Simulation summary

Crystal	Symmetry	Case	Theory	Remark	Result	experiment
CaLa$_{12}$In$_{3}$	P4/mmm, #123	-	r²SCAN	metallic, and in good metals electrons carry most of the heat	B/G 1.77; compressional wave velocity 2.89 km s⁻¹; S-wave velocity V$_{S}$ 1.64 km s⁻¹; mean sound speed 1.82 km s⁻¹; θ$_{D}$ 167 K; amorphous limit of the lattice thermal conductivity 0.33 W/(m·K)	-
Ca27HgC27Se8	P-6m2	(11-21) surface	r²SCAN	perhaps lowered by a distortion	γ$_{surf}$ 0.83 J m⁻²	-
K$_{3}$La$_{2}$CeO$_{6}$	C2/m, #12	-	r2SCAN+U	-	NN Ce–O separation 2.43 Å; NN La–O separation 2.46 Å; NN K–O separation 2.85 Å	-
ScMgNiZn	F-43m	-	r²SCAN	-	plasma energy 5.54 eV; rms Fermi velocity ⟨v_F²⟩^(1/2) 5.71 ×10⁵ m/s; ρ$_{0}$ × λ 9.38 ×10⁻¹⁶ Ω m²	-
SD-Li$_{2}$PO$_{2}$N	-	-	r²SCAN	-	C44 86.0 GPa; C55 54.5 GPa; C66 39.5 GPa	-
Ni2As2O7	P1	-	r2SCAN+U	-	bulk elastic modulus 120 GPa	-
Rb2Ni2PoO6	C2/m	-	r2SCAN+U	-	ΔE$_{hull}$ 5 meV atom⁻¹; ρ 5.92 g/cm³; formation energy E$_{f}$ calculated with spin–orbit coupling (SOC) -1.229 eV per atom	-
sodium bisulfide	Aem2, #39	in the unit cell of AgHS	HSE06+D3(BJ)	-	calculated VBM–CBM gap 4.58 eV	-
vanadia	P$\bar{1}$, #2	uniaxial [100] strain of +1%	rVV10	without LO-TO splitting	ω$_{max}$(Γ) 979 1/cm	unstrained V2O5 (layered V2O5 (PDF 41-1426), Pmmn): highest zone-centre phonon = 996 cm⁻¹ (powder, operando Raman spectroscopy)
TiNi$_{5}$Si	P4/mmm, #123	-	r²SCAN	-	unscreened free-carrier plasma energy ħω_p 2.72 eV; smallest eigenvalue of the unscreened plasma frequency tensor 2.62 eV; lowest-energy plasmon 12.95 eV; solar absorptivity of the opaque material 38 %; daylight transmission at 10 nm thickness 11 %; spectral extent of optical hyperbolicity 0.00 eV	-
TlCa$_{2}$PuBr$_{8}$	P2/m, #10	-	r2SCAN+U	-	Bader volume averaged over Tl sites 31.9 Å^3; Bader volume averaged over Ca sites 14.4 Å^3; Bader volume averaged over Pu sites 21.8 Å^3; Bader volume averaged over Br sites 42.2 Å^3	-
ThSbSe	P4/nmm, #129	-	r2SCAN+rVV10	-	orbital-resolved DOS at E$_{F}$ for Th 6d (eV⁻¹ per Th atom) 0.49; orbital-resolved DOS at E$_{F}$ for Th 5f (eV⁻¹ per Th atom) 0.46; orbital-resolved DOS at E$_{F}$ for Sb 5s (eV⁻¹ per Sb atom) 0.030; orbital-resolved DOS at E$_{F}$ for Sb 5p (eV⁻¹ per Sb atom) 0.21; orbital-resolved DOS at E$_{F}$ for Se 4p (eV⁻¹ per Se atom) 0.037	-